## P4/nmm AgLaOS(001) on C2/m As2Te3(100)
r2SCAN+rVV10 results
minimum interfacial distance: 2.74 Å
interface dipole Δ: -0.11 eV

## In3Ga3P4Sb2 (P3m1)
HISS+SOC results
volume per atom: 25.3 Å3/atom

## tetragonal VMn2 (#139)
HISS results
calculated band gap: 0.00 eV

## hexagonal copper(I) chromite (#194), T = 300 K
r2SCAN+U results
lattice component of thermal conductivity (κ_l): 72 W/m·K
isotopically pure κ_ph: 74 W/m·K
κ_L at 100 nm grain size: 28 W/m·K
lattice thermal diffusivity α_L: 25 mm²/s
volumetric heat capacity at constant volume: 2.83 MJ/(m³ K)
heat-capacity-weighted anharmonic linewidth (% of frequency): 0.66
experiment: CuCrO2 (R-3m): thermal conductivity = 5.5 W/(m K) (polycrystal, 300 K)

## monoclinic YO2 (#12)
HSE06 results
strong optical absorption onset E_onset at 10 μm⁻¹: 6.257 eV
589 nm reflectivity: 9.648 %
RI at 589 nm: 1.901
extinction coefficient at 589 nm: 0.000
RI at 193 nm: 2.335
extinction coefficient at 193 nm: 0.194

## tetragonal Ti3VRh12 (#123)
r²SCAN results
Im ε_inter at ħω = 0.5 eV: 37
Im ε_inter at ħω = 0.75 eV: 38
Im ε_inter at ħω = 1 eV: 58
Im ε_inter at ħω = 1.25 eV: 49
Im ε_inter at ħω = 1.5 eV: 59
Im ε_inter at ħω = 2 eV: 50

## Tm2CdS4 (Fd-3m)
r²SCAN results
mean polar LO phonon energy: 36 meV

## monoclinic Zn3(PO4)2·H2O (#14)
r²SCAN results
calculated direct band gap: 4.13 eV